Computed values

compound & symmetry & case & experiment & theory & result \\
\hline
rhombohedral Pt$_3$MnSe$_8$ & R$\bar{3}$m & T = 600 K & - & r2SCAN+rVV10 & median free path (heat carriers) 71 nm; median speed (heat carriers) 2.2 km/s; median lifetime (heat carriers) 22 ps \\
monoclinic Co$_4$MgO$_8$ & C2 & - & - & hybrid DFT (HSE06) & sizes of the largest moments within atomic spheres (Co) 1.05 μB \\
trigonal ZrHfCN & P3m1 & neutral N monovacancy (next to 6 Zr), 32 atoms per supercell, pure elements as reference & - & DFT (PBEsol) & formation energy 2.84 eV \\
NbNi3Pt4 & I4/mmm & - & - & r2SCAN+SOC & magnetic anisotropy constant 0.88 MJ/m³; magnetic anisotropy energy 0.30 meV per magnetic atom \\
hexagonal Ga$_2$CaAs$_2$ & P6$_3$/mmc & free holes & - & HSE06+SOC & Seebeck coefficient at 600 K (doping 1e+18 per cm³) 355 μV/K; Seebeck coefficient at 600 K (doping 1e+19 per cm³) 189 μV/K; Seebeck coefficient at 600 K (doping 1e+20 per cm³) 66 μV/K \\
Ca3Fe2Ga2O10 & Pc & - & - & r2SCAN+U & hole mass (along b) 0.92 m_e; hole mass (along a) 1.1 m_e; hole mass (normal to the ab plane) 3.0 m_e \\
tetragonal CrBa$_2$O$_3$Cl & P4/nmm & - & - & r2SCAN+U & electron density of states mass 1.2 m_e; effective density of conduction states at 300 K 3.5e+19 per cm³; distance to the next conduction band of its spin 0.54 eV; hole mass 4.1 m_e; hole density of states mass 5.4 m_e; effective density of valence states at 300 K 3.1e+20 per cm³ \\
orthorhombic RuYLa$_2$ & Cmcm & - & - & DFT (r2SCAN) & absorption of a small sphere in water (400 to 700 nm) 14 μm²/μm³; absorption of a small sphere in water (700 to 1350 nm) 5.1 μm²/μm³ \\
NASICON-type CaHf$_4$P$_6$O$_{24}$ & - & - & - & DFT (r2SCAN) & energy above hull 0.0 meV/atom; cohesive energy 6.37 eV/atom; density 4.35 g/cm³; formation energy with spin-orbit coupling -3.048 eV/atom \\
L12 Au$_3$Pt & Pm$\bar{3}$m & - & - & DFT (r2SCAN) & lowest optical phonon at the zone centre (negative if imaginary) 88.50 cm⁻¹; electron-phonon coupling constant λ 0.183; electrons' mean free path at 300 K 26.82 nm \\
BaMg2SbBi & P3m1 & - & - & GLLB-SC & computed smallest direct gap 1.944 eV \\
tetragonal GaMg$_4$Sr$_5$ & P4/mmm & - & - & DFT (r2SCAN) & computed band gap 0.00 eV \\
tetragonal W$_6$TiTa & P4/mmm & - & - & DFT (PBEsol) & elastic constant C44 97.50 GPa; Poisson's ratio (Hill average) 0.325; longitudinal speed of sound in a polycrystal 4.944 km/s; transverse speed of sound in a polycrystal 2.516 km/s; elastic Debye temperature 334.6 K \\
Fe3W4N8 & C2/m & - & - & DFT (r2SCAN) & sizes of spin moments (with spin-orbit coupling, Fe) 3.42 μB; net spin moment (with spin-orbit coupling) 3.79 μB per formula unit \\
orthorhombic Y$_4$As$_3$Sb & Cmmm & fixed Sc$_4$As$_3$Sb cell & - & DFT-LDA & density of states within about 0.2 eV of the Fermi level 0.137 states/eV per atom \\
pre-perovskite PTO & I4/m & - & - & DFT (r2SCAN) & electron mass (in the ab plane) 2.1 m_e; electron mass (along c) 0.68 m_e \\
α-WNbLiO$_6$ & - & - & - & G0W0+BSE & binding energy of the lowest direct exciton 0.553 eV; reflectance at 589 nm 16.72 %; refractive index at 589 nm 2.383 \\
rhombohedral CoTiGe$_2$Si$_2$ & R3m & - & - & hybrid DFT (HSE06) & density of states within about 0.2 eV of the Fermi level 0.245 states/eV per atom \\
tetragonal barium hydride chloride (BaHCl) & P4/nmm & - & - & the study of doping limits (r2SCAN, against HSE06's band edges) & n-type doping limit below the conduction-band bottom -0.69 eV; p-type doping limit above the valence-band top 2.89 eV \\
tetragonal Pd$_2$LaAs$_2$ & P4/nmm & - & - & DFT (r2SCAN) & mean Bader basin volume (La) 21.7 Å³; mean Bader basin volume (Pd) 18.8 Å³; mean Bader basin volume (As) 19.6 Å³ \\
monoclinic Al$_3$Pt$_7$ & C2/m & - & - & DFT (r2SCAN) & resistivity times mean free path along worst axis 24.7 ×10⁻¹⁶ Ω m² \\
monoclinic In$_2$BaO$_4$ & P2$_1$/c & - & - & DFT (r2SCAN) & bulk modulus 125 GPa \\
monoclinic nickel tungstate & - & under uniaxial strain of +4.5% in the [010] direction & - & DFT (PBEsol) & mean electron effective mass 0.93 electron masses \\
cubic Pu$_3$SrK$_4$O$_{12}$ & Im$\bar{3}$m & - & - & r2SCAN shifted to the HSE06 gap & refractive index at long wavelengths 2.21; electronic permittivity 4.89; refractive index at 589 nm 2.69; onset of direct absorption at 1 per μm 2.28 eV; computed onset above band gap 0.21 eV; onset of direct absorption at 10 per μm 2.30 eV \\
hexagonal CoRb$_3$O$_3$ & P6$_3$/m & - & - & r2SCAN+U & electrons per atom (filled shells, Rb 4p) 6.0; band centre from the valence band top (filled shells, Rb 4p) -10.48 eV; electrons per atom (filled shells, Co 3d) 6.9; band centre from the valence band top (filled shells, Co 3d) -4.26 eV; electrons per atom (filled shells, O 2p) 5.2; band centre from the valence band top (filled shells, O 2p) -1.83 eV \\
Sc3Se & Cmcm & - & - & DFT (r2SCAN) & lattice constant a 3.617 Å; lattice constant b 11.03 Å; lattice constant c 8.576 Å; density 4.151 g/cm³; mean distance to the nearest neighbour 2.776 Å \\
monoclinic Y$_2$PrNa$_3$Te$_6$ & C2/m & - & - & r2SCAN+rVV10 & electron mass (along a) 0.41 m_e; electron mass (along b) 0.42 m_e; electron mass (normal to the ab plane) 0.61 m_e \\
cubic Zn$_{23}$Sc$_6$Si & Fm$\bar{3}$m & - & - & DFT (r2SCAN) & electrons per atom (filled shells, Sc 3d) 2.3; band centre from the Fermi level (filled shells, Sc 3d) -1.73 eV; electrons per atom (filled shells, Zn 3d) 10; band centre from the Fermi level (filled shells, Zn 3d) -7.71 eV; electrons per atom (filled shells, Si 3p) 3.4; band centre from the Fermi level (filled shells, Si 3p) -2.23 eV \\
HgCdTe2 & Pbam & - & - & HSE06+D3 & computed least direct gap 1.23 eV; computed band gap with spin-orbit coupling 0.97 eV; density 7.29 g/cm³; energy above competing phases 22 meV/atom \\
chalcopyrite silver thiogallate & - & under uniaxial strain of -1.5% in the [001] direction & unstrained AgGaS2 (I-42d): electronic permittivity = 5.7 (optical reflectivity); unstrained AgGaS2 (chalcopyrite, I-42d): refractive index = 2.32 & N12 & lowest optical phonon at the zone centre (negative if imaginary) 39.78 cm⁻¹; mean electronic relative permittivity 6.327; long-wavelength refractive index (mean over directions) 2.515 \\
tetragonal ThCo$_2$La$_2$CaO$_8$ & P4/mmm & - & - & hybrid DFT (HSE06) & computed least direct gap 3.10 eV; density 6.84 g/cm³; energy above competing phases 60 meV/atom \\
orthorhombic AlPt$_2$Sr$_2$ & Immm & - & - & DFT (r2SCAN) & states at Fermi level with spin-orbit coupling 0.37 per eV per atom \\